Simulation summary

| formula | symmetry | system | method | remark | atomic volume [A^3/atom] | expt. |
|---|---|---|---|---|---|---|
| Ga$_{4}$N$_{2}$PAs | P$\bar{4}$2m, tetragonal | - | r2SCAN | - | 16 | - |
| Cu$_{2}$Bi | Fm$\bar{3}$m, cubic | - | r2SCAN+rVV10 | - | 20 | - |
| BaSr$_{2}$ | Cmcm, orthorhombic | - | r2SCAN | - | 60 | - |
| scheelite-type CaMoO4 | I41/a | at 4 GPa | PBEsol | - | 12 | CaMoO4 (I41/a) at ambient pressure: volume = 12.98 Å³/atom (diffraction) |
| Fe$_{2}$CoGe | F$\bar{4}$3m, cubic | - | r2SCAN | - | 12 | - |
| MgSe | P-43m | - | r2SCAN+rVV10 | - | 28 | - |
| cubic VC | - | - | rMS-RPBEl | - | 9 | volume = 9.14 Å³/atom (diffraction) |
| Ti$_{5}$Al$_{2}$C$_{2}$N | R$\bar{3}$m, rhombohedral | - | r2SCAN | - | 13 | - |
| BaTm$_{2}$S$_{4}$ | Pnma, orthorhombic | - | r2SCAN+rVV10 | - | 25 | - |
| GaRuO$_{3}$ | R32, rhombohedral | - | r2SCAN | - | 10 | - |
| In$_{5}$As$_{2}$P$_{3}$ | R3m, rhombohedral | - | LDA | - | 26 | - |
| C$_{5}$H$_{4}$ClNO$_{3}$S | P2$_{1}$/c, monoclinic | - | r2SCAN+rVV10 | - | 11 | volume = 11.09 Å³/atom (293 K, diffraction) |
| HoFeAl$_{5}$ | P4/mmm, tetragonal | - | r2SCAN | - | 17 | - |
| Ag$_{3}$FeBr$_{6}$ | P2$_{1}$, monoclinic | - | r2SCAN+U+rVV10 | - | 27 | - |
| Hf3NiPd3As4 | Pm | - | r2SCAN | - | 17 | - |
| Ba$_{2}$MgGa$_{4}$Al$_{3}$ | P$\bar{4}$m2, tetragonal | - | r2SCAN | - | 23 | - |
| InScTl$_{2}$Se$_{4}$ | P2/m, monoclinic | - | PBEsol | - | 26 | - |
| SrInGaO$_{4}$ | Imma, orthorhombic | - | PBEsol | - | 14 | - |
| MgAuCl3 | R-3 | - | r2SCAN | doubtful: it relaxed to a cell whose proportions differ from the given one's by over 8% | 23 | - |
| PdSe$_{2}$ | Pbca, orthorhombic | - | PBEsol | - | 19 | volume = 21.20 Å³/atom (diffraction) |
| half-Heusler YPdSb | - | (001) in-plane biaxial strain of -2.4% | optB86b-vdW | - | 23 | - |
| Sc3AsTe3 | P21/m | - | r2SCAN+rVV10 | - | 27 | - |
| Al$_{4}$N$_{3}$P | P3m1, trigonal | - | HSE06 | - | 12 | - |
| Zn3TeO6 | R-3 | - | r2SCAN+rVV10 | - | 11 | Zn3TeO6 (C2/c): volume = 11.32 Å³/atom (293 K, diffraction) |
| Fe$_{6}$CoPt$_{2}$Mn | P4mm, tetragonal | - | PBEsol | - | 12 | - |
| BeCd$_{3}$Te$_{4}$ | Pmm2, orthorhombic | - | PET-MAD-S 1.6 (machine-learned potential) | - | 32 | - |
| Ba$_{3}$Sc$_{2}$Cu$_{6}$Ga$_{2}$O$_{5}$ | Pmm2, orthorhombic | - | r2SCAN | - | 16 | - |
| RuIr2O7 | P-1 | - | r2SCAN+rVV10 | - | 10 | - |
| CoPt$_{2}$Cu | P4/mmm, tetragonal | - | r2SCAN | - | 13 | - |
| NiPdAgIn | Pmmm | - | rMS-RPBEl | - | 16 | - |
| Ca$_{2}$BiF | Cmcm, orthorhombic | - | HSE06 | - | 25 | - |
| thiospinel CuIr2S4 | Fd-3m | - | r2SCAN+rVV10 | - | 17 | volume = 17.05 Å³/atom (295 K, diffraction) |